Formula	Space group	Case	Theory	Result	lab value
L21 AlPd2Sc	-	-	PET-OMAD-S (machine-learned potential)	G_VRH 34.76 GPa; polycrystalline Young's modulus (Hill) 95.92 GPa; C11 162.4 GPa; C12 118.2 GPa; C44 47.09 GPa; Poisson's ratio (Hill) 0.380	-
InNaSe2	R-3m, rhombohedral	-	DFT (PBEsol)	G_VRH 25.11 GPa; polycrystalline Young's modulus (Hill) 62.82 GPa; C11 88.16 GPa; C12 29.82 GPa; C13 22.23 GPa	-
antifluorite Mg2Sn	Fm-3m	at 1 GPa	PET-OMAD-S (machine-learned potential)	G_VRH 22.52 GPa; polycrystalline Young's modulus (Hill) 58.13 GPa; C11 71.81 GPa; C12 33.52 GPa; C44 25.10 GPa; Poisson's ratio (Hill) 0.291	Mg2Sn (Fm-3m) at ambient pressure: shear modulus 34.2 GPa (single crystal, isotropic average of measured single-crystal elastic constants), C11 82.4 GPa (sound velocities), C12 20.8 GPa (sound velocities), C44 36.6 GPa (300 K)
ordered AlSb0.5P0.5	P-4m2, tetragonal	-	PET-OMAD-S (machine-learned potential)	G_VRH 33.40 GPa; polycrystalline Young's modulus (Hill) 85.55 GPa; highest zone-center phonon frequency of the computed cell 385.1 cm^-1; mixing energy relative to AlSb and AlP in the F-43m structure 58.87 meV/atom; Poisson's ratio (Hill) 0.281; longitudinal wave velocity of the polycrystalline aggregate 5.585 km s⁻¹	-
BeSO4	I-4	+2.4% biaxial strain in the (001) plane	DFT (PBEsol)	G_VRH 31.70 GPa; polycrystalline Young's modulus (Hill) 69.74 GPa; C11 79.39 GPa; C12 -24.04 GPa; C13 21.85 GPa	-
ordered Mg0.5Zn0.5O	R-3m, rhombohedral	-	rigid-ion Morse (force field)	G_VRH 106.7 GPa; polycrystalline Young's modulus (Hill) 267.1 GPa; ΔE relative to Pmm2 -117.2 meV/atom	-
ZB gallium arsenide	-	-	DFT (PBEsol)	G_VRH 43.01 GPa; polycrystalline Young's modulus (Hill) 107.2 GPa; C11 110.4 GPa; C12 50.51 GPa; C44 54.83 GPa	shear modulus 46.6 GPa, Young's modulus 120 GPa (zincblende), C11 118.8 GPa (single crystal, 298 K, adiabatic), C12 56.6 GPa (zincblende), C44 59.4 GPa (zinc blende, 300 K)
delafossite CuYO2	R-3m, rhombohedral	-	DFT (PBEsol)	G_VRH 35.08 GPa; polycrystalline Young's modulus (Hill) 96.41 GPa; C11 189.3 GPa; C12 68.51 GPa; C13 94.80 GPa; C33 288.4 GPa	-
β-AgLi	Pm-3m, cubic	-	PET-OMAD-S (machine-learned potential)	G_VRH 14.49 GPa; polycrystalline Young's modulus (Hill) 39.50 GPa; C11 51.88 GPa; C12 46.01 GPa; C44 35.48 GPa; Poisson's ratio (Hill) 0.363	-
LiAlGe	P4/nmm	-	PET-OMat-S (machine-learned potential)	G_VRH 19.88 GPa; polycrystalline Young's modulus (Hill) 51.09 GPa; C11 82.35 GPa; C12 26.31 GPa; C13 17.94 GPa; C33 69.81 GPa	-
2H-SiC	P63mc	at 4 GPa	DFT (PBEsol)	G_VRH 187.4 GPa; polycrystalline Young's modulus (Hill) 445.4 GPa; C11 524.8 GPa; C12 125.5 GPa; C13 68.74 GPa	SiC (phase not stated) at ambient pressure: shear modulus 174 GPa, Young's modulus 400 GPa (whisker)
ordered Sc0.5In0.5N	C2/m, monoclinic	-	DFT (PBE)	G_VRH 105.6 GPa; polycrystalline Young's modulus (Hill) 264.5 GPa	-
Sn3Ge6SeS5Te3	P31m	-	PET-OMAD-S (machine-learned potential)	G_VRH 22.06 GPa; polycrystalline Young's modulus (Hill) 56.14 GPa; highest zone-center phonon frequency of the computed cell 230.0 cm^-1; mixing energy relative to SnGe2Se2Te and SnGe2S2Te in the P3m1 structure -1.008 meV/atom; Poisson's ratio (Hill) 0.273; longitudinal wave velocity of the polycrystalline aggregate 3.558 km s⁻¹	-
boron nitride (BN)	F-43m, cubic	-	DFT (PBEsol)	G_VRH 389.9 GPa; polycrystalline Young's modulus (Hill) 874.6 GPa; C11 791.9 GPa; C12 182.2 GPa; C44 459.6 GPa	shear modulus 405 GPa (cubic, polycrystal, 298 K, binderless sintered, grain size 2-12 um), Young's modulus 850 GPa (cubic, polycrystal, bulk, 100 nm indent depth, nanoindentation), C11 820 GPa (cubic (c-BN)), C12 190 GPa, C44 480 GPa (cubic)
rock salt sodium bromide	-	-	DFT (PBEsol)	G_VRH 12.20 GPa; polycrystalline Young's modulus (Hill) 30.81 GPa; C11 45.97 GPa; C12 9.54 GPa; C44 9.28 GPa	shear modulus 11.91 GPa (rock salt, 298 K, Hill average of single-crystal elastic constants, ultrasonic pulse), Young's modulus 28 GPa (cubic, 293 K, polycrystal average from single-crystal data), C11 39.7 GPa (NaCl type, single crystal, 298 K), C12 9.7 GPa (rock-salt, single crystal, 293 K), C44 9.98 GPa (300 K)
AlBN2	R3m	-1.5% biaxial strain in the (0001) plane	DFT (PBEsol)	G_VRH 151.9 GPa; polycrystalline Young's modulus (Hill) 386.1 GPa; C11 511.6 GPa; C12 185.2 GPa; C13 106.1 GPa	-